[PBEsol] HgCuAgGeTe4 (Ama2, orthorhombic): average DOS within approximately ±0.4 eV of the Fermi level = 0.401 states/eV per atom
[HSE06] AgInSe0.75S1.25 (I-42d), random alloy: theoretical energy band gap = 1.27 eV
[r2SCAN] SnAl2Y (P4/mmm, tetragonal) (remark: metallic, and in good metals electrons carry most of the heat): K/μ = 2.51, P-wave velocity VP = 4.59 km s⁻¹, shear-wave speed cs = 2.34 km s⁻¹, average sound velocity = 2.62 km s⁻¹, T_Debye = 281 K, minimum lattice contribution to the thermal conductivity = 0.67 W m⁻¹ K⁻¹
[r2SCAN] RuOF (P21/c, monoclinic): bare intraband plasma frequency ħω_p = 1.68 eV, minimum unscreened ħω_p over polarizations = 1.03 eV, lowest-energy plasmon = 10.72 eV, solar absorptance αs (opaque) = 59 %, visible light transmittance of a 10 nm film = 51 %, spectral extent of optical hyperbolicity = 0.00 eV
[r2SCAN with HSE06 band edges] ordered Hf0.25Ti0.75O2 (P-1, triclinic), O self-interstitial, at the chemical potential limit most favorable to the defect: E_f(q = +2, EF = E_VBM) = 1.20 eV, E_f(q = +1, EF = E_VBM) = 1.82 eV, E_f(q = 0, EF = E_VBM) = 3.06 eV, E_f(q = -1, EF = E_VBM) = 5.49 eV, E_f(q = -2, EF = E_VBM) = 7.29 eV
[GFN1-xTB (tight binding)] GaAl2PAs2 (I-4m2), +3.6% biaxial strain in the (001) plane, other dimensions held: E_strain = 23.22 meV atom⁻¹, mean in-plane stress σ∥ (positive = tensile) = 4.281 GPa
[r2SCAN] AuPd2Ca2 (C2/c, monoclinic): σ_abs/V for a small spherical nanoparticle in water at λ = 400–700 nm = 24 μm²/μm³, σ_abs/V for a small spherical nanoparticle in water at λ = 700–1350 nm = 6.8 μm²/μm³
[r2SCAN] KHC3O2 (P21/c): distance between the nearest hydrogen and carbon atoms = 1.09 Å, distance between the nearest carbon and oxygen atoms = 1.26 Å, distance between the nearest potassium and oxygen atoms = 2.69 Å
[r2SCAN] YCa3 (Pm-3m, cubic): lowest Γ-point phonon frequency excluding acoustic modes (imaginary reported as negative) = 116.2 1/cm, λe-ph = 0.322, electronic mean free path ℓ at 300 K = 5.629 nm
[r2SCAN] Al2ZnLa8 (Immm, orthorhombic): electric field gradient Vzz at Zn = -1.29 ×10²¹ V/m², EFG asymmetry parameter η at the Zn site = 0.62, magnitude of e²qQ/h at the Zn site = 3.80 MHz, highest NQR transition frequency for Zn = 1.07 MHz, electric field gradient Vzz at Al = 1.22 ×10²¹ V/m², EFG asymmetry parameter η at the Al site = 0.13
[r2SCAN] InZrHfC (R3m, rhombohedral): real part of the relative permittivity at 633 nm = 5.3, Im(ε) at 633 nm = 16
[r2SCAN] RhZn2F8 (C2/m, monoclinic): magnetic moment per atom = 0.09 Bohr magnetons per atom
[r2SCAN] Al2Si2O7 (Fdd2, orthorhombic): highest principal lattice thermal conductivity (LTC) at 300 K from an r2SCAN phonon BTE calculation = 26.20 W m⁻¹ K⁻¹
[r2SCAN+rVV10 with HSE06 band edges] cubic CaTe(100)/orthorhombic ZrO2(100) interface: valence-band edge of CaTe above that of ZrO2 = 3.43 eV, conduction-band edge of CaTe above that of ZrO2 = -0.0484 eV
[r2SCAN+U] FrMnF4·2H2O (C2/c): electric field gradient Vzz at Fr = 11.7 ×10²¹ V/m², EFG asymmetry parameter η at the Fr site = 0.42, electric field gradient Vzz at Mn = -4.79 ×10²¹ V/m², EFG asymmetry parameter η at the Mn site = 0.08, magnitude of e²qQ/h at the Mn site = 38.2 MHz, highest NQR transition frequency for Mn = 11.4 MHz
[r2SCAN] In12CoLa4 (Im-3m, cubic): magnitude of e²qQ/h at the Co site = 11.0 MHz, highest NQR transition frequency for Co = 2.10 MHz
[r2SCAN+U] uvarovite garnet Cr2Ca3Si3O12: average on-site force constant of Ca = 156 N/m, average on-site force constant of Cr = 370 N/m, average on-site force constant of Si = 682 N/m, average on-site force constant of O = 289 N/m
[HSE06+SOC] InSbS (C2/m, monoclinic), electrons in the conduction band: maximum PF/τ at 300 K = 9.6 ×10¹⁰ W/(m K² s), maximum PF/τ at 600 K = 30 ×10¹⁰ W/(m K² s), maximum PF/τ at 900 K = 52 ×10¹⁰ W/(m K² s)
[r2SCAN] IrAlCaO6 (P-31c, trigonal): relative change in magnetic moment per unit volumetric strain, (dM/M)/(dV/V) = 0.23, modulus of hydrostatic compression = 106 GPa
[r2SCAN+rVV10] NaK2SbSe4 (I-42m, tetragonal): mean K Bader volume = 21.1 Å3, mean Na Bader volume = 10.6 Å3, mean Sb Bader volume = 21.6 Å3, mean Se Bader volume = 39.5 Å3
[r2SCAN+rVV10] sodium fluoborate (P4/nmm, tetragonal): V/N = 13.2 Å³ per atom [measured: NaBF4 (Cmcm): volume = 12.11 Å³/atom (diffraction)]
[HSEsol] silver aluminium telluride (I-42d, tetragonal): V/N = 29.8 Å³ per atom [measured: volume = 29.31 Å³/atom (diffraction)]
[r2SCAN] Na3PO4 (I-42m) (remark: without LO-TO splitting): highest optical phonon frequency at Γ = 1003 1/cm
[r2SCAN] Ti3N5 (I4/m, tetragonal): E_f = -1.40 eV/atom